Simulation summary

Calculations on FeRu2(CO)6Cl6·2H2O [P2_1/c] with r2SCAN+U+rVV10 yield an atomic volume of 16.7 Å^3/atom. Experimentally, FeRu2(CO)6Cl6·2H2O (P21/c) has a volume of 16.59 Å³/atom (140 K, diffraction).

With r2SCAN+rVV10, we obtain for LaKTe2 [R-3m] an atomic volume of 38.4 Å^3/atom. In the lab, it shows a volume of 38.36 Å³/atom (diffraction).

With HISS, we obtain for NiAs-type SnAu an atomic volume of 22.7 Å^3/atom. Measurements on it find a volume of 22.35 Å³/atom (diffraction).

With r²SCAN, we obtain for ordered Co3Ge0.5Si0.5 [P4/mmm] an atomic volume of 11.2 Å^3/atom.

Calculations on InZrSc [P6_3/mmc] with MS1 yield an atomic volume of 22.6 Å^3/atom.

Calculations on C12H8BrF3N2O3 [P-1] with r2SCAN+rVV10 yield an atomic volume of 10.3 Å^3/atom.

Calculations on TlNa2PO4 [I-42m] with BEEF-vdW yield an atomic volume of 15.3 Å^3/atom.

With optPBE-vdW, we obtain for Ti3Te2Se [R32] an atomic volume of 20.4 Å^3/atom.